First-principles data

DFT (r2SCAN) run on Sn2IF3 (space group Cmcm) finished: modulus of elasticity in shear = 9.0 GPa, modulus of elasticity = 23.5 GPa, Poisson ratio = 0.30, density = 5.06 g cm⁻³, bulk modulus B = 17.1 GPa, universal elastic anisotropy (AU) = 2.9
r²SCAN+rVV10 run on C24H16Cl2CuN2O4 (space group P-1) finished: modulus of elasticity in shear = 7.5 GPa, modulus of elasticity = 19.7 GPa, Poisson ratio = 0.32, density = 1.70 g cm⁻³, bulk modulus B = 12.4 GPa, universal elastic anisotropy (AU) = 22
DFT (r2SCAN) run on Ni₄Ga₃Si (space group Im3̄m) finished: modulus of elasticity in shear = 53 GPa, modulus of elasticity = 146 GPa
DFT (r2SCAN) run on Ta48MnSi15 (space group P1) finished: modulus of elasticity in shear = 83 GPa, modulus of elasticity = 221 GPa
r²SCAN+rVV10 run on Au2GeS3 (space group Cmc21) finished: modulus of elasticity in shear = 12.5 GPa, modulus of elasticity = 32.2 GPa, Poisson ratio = 0.29, density = 6.76 g cm⁻³, bulk modulus B = 20.6 GPa, universal elastic anisotropy (AU) = 3.3
DFT (r2SCAN) run on Mn₃GeC (space group Cmcm) finished: modulus of elasticity in shear = 83.5 GPa, modulus of elasticity = 206 GPa, Poisson ratio = 0.23, density = 7.01 g cm⁻³, bulk modulus B = 127 GPa, universal elastic anisotropy (AU) = 0.22
DFT (r2SCAN) run on Ru₄PdGa₅ (space group P4/mmm) finished: modulus of elasticity in shear = 90.9 GPa, modulus of elasticity = 238 GPa, Poisson ratio = 0.31, density = 10.5 g cm⁻³, bulk modulus B = 209 GPa, universal elastic anisotropy (AU) = 0.08
DFT (r2SCAN) run on YCuZn₁₁ (space group C2/m) finished: modulus of elasticity in shear = 56.8 GPa, modulus of elasticity = 143 GPa, Poisson ratio = 0.26, density = 7.49 g cm⁻³, bulk modulus B = 98.0 GPa, universal elastic anisotropy (AU) = 0.32
DFT (r2SCAN) run on Mg4P2O (space group I4/mmm) finished: modulus of elasticity in shear = 62.1 GPa, modulus of elasticity = 152 GPa, Poisson ratio = 0.22, density = 2.68 g cm⁻³, bulk modulus B = 90.7 GPa, universal elastic anisotropy (AU) = 0.08
DFT (r2SCAN) run on La₆PdAg₅ (space group Cmmm) finished: modulus of elasticity in shear = 16.0 GPa, modulus of elasticity = 43.9 GPa, Poisson ratio = 0.37, density = 7.51 g cm⁻³, bulk modulus B = 57.0 GPa, universal elastic anisotropy (AU) = 0.07
r²SCAN+rVV10 run on Zr₂Te₃ (space group P2₁/m) finished: modulus of elasticity in shear = 30.2 GPa, modulus of elasticity = 74.9 GPa, Poisson ratio = 0.24, density = 6.56 g cm⁻³, bulk modulus B = 47.8 GPa, universal elastic anisotropy (AU) = 0.50
DFT (r2SCAN) run on Pd₄CuAu₄ (space group I4/mmm) finished: modulus of elasticity in shear = 38.8 GPa, modulus of elasticity = 108 GPa, Poisson ratio = 0.39, density = 15 g cm⁻³, bulk modulus B = 170 GPa, universal elastic anisotropy (AU) = 1.9
DFT (r2SCAN) run on SrMgPt (space group Pnma) finished: modulus of elasticity in shear = 27 GPa, modulus of elasticity = 70 GPa
r²SCAN+U run on LaFeO₃ (space group Imma) finished: modulus of elasticity in shear = 77.1 GPa, modulus of elasticity = 202 GPa, Poisson ratio = 0.31, density = 6.62 g cm⁻³, bulk modulus B = 177 GPa, universal elastic anisotropy (AU) = 0.34 [lab value: LaFeO3 (Pnma): Young's modulus = 213 GPa (ceramic), bulk modulus = 175 GPa (powder, 110 K, high-pressure neutron diffraction to 6.4 GPa); LaFeO3 (orthorhombic perovskite, Pbnm, Pnma): density = 6.705 g/cm³ (powder, XRD Rietveld refinement)]
DFT (r2SCAN) run on Ca₇LaCo₈N₈ (space group P4̄m2) finished: modulus of elasticity in shear = 54 GPa, modulus of elasticity = 138 GPa
DFT (r2SCAN) run on Sc₄AuGa₁₂ (space group Im3̄m) finished: modulus of elasticity in shear = 44.8 GPa, modulus of elasticity = 115 GPa, Poisson ratio = 0.29, density = 6.84 g cm⁻³, bulk modulus B = 90.4 GPa, universal elastic anisotropy (AU) = 0.00
DFT (r2SCAN) run on NaCaB₅O₉ (space group P2₁/c) finished: modulus of elasticity in shear = 31.9 GPa, modulus of elasticity = 81.1 GPa, Poisson ratio = 0.27, density = 2.64 g cm⁻³, bulk modulus B = 54.9 GPa, universal elastic anisotropy (AU) = 1.6 [lab value: density = 2.601 g/cm³ (calculated from X-ray cell)]
r²SCAN+rVV10 run on γ-Ca2SiO4 (space group Pnma) finished: modulus of elasticity in shear = 53 GPa, modulus of elasticity = 136 GPa [lab value: Ca2SiO4 (phase not stated): Young's modulus = 140 GPa]
DFT (r2SCAN) run on CuRhS2 (space group P3m1) finished: modulus of elasticity in shear = 38 GPa, modulus of elasticity = 103 GPa
DFT (r2SCAN) run on L12 ScIn₃ finished: modulus of elasticity in shear = 22.6 GPa, modulus of elasticity = 60.8 GPa, Poisson ratio = 0.34, density = 7.14 g cm⁻³, bulk modulus B = 64.7 GPa, universal elastic anisotropy (AU) = 0.08
DFT (r2SCAN) run on Y5PSe4 (space group I4/mmm) finished: modulus of elasticity in shear = 44.3 GPa, modulus of elasticity = 113 GPa, Poisson ratio = 0.27, density = 5.54 g cm⁻³, bulk modulus B = 83.1 GPa, universal elastic anisotropy (AU) = 1.1
DFT (r2SCAN) run on Y₃ScRu₄ (space group P4/mmm) finished: modulus of elasticity in shear = 50.3 GPa, modulus of elasticity = 133 GPa, Poisson ratio = 0.32, density = 7.95 g cm⁻³, bulk modulus B = 125 GPa, universal elastic anisotropy (AU) = 0.62
DFT (r2SCAN) run on RhSiTe (space group Pbca) finished: modulus of elasticity in shear = 84 GPa, modulus of elasticity = 206 GPa
r²SCAN+rVV10 run on Sr₂SiSe₄ (space group Ama2) finished: modulus of elasticity in shear = 18.4 GPa, modulus of elasticity = 47.0 GPa, Poisson ratio = 0.28, density = 4.36 g cm⁻³, bulk modulus B = 34.2 GPa, universal elastic anisotropy (AU) = 0.14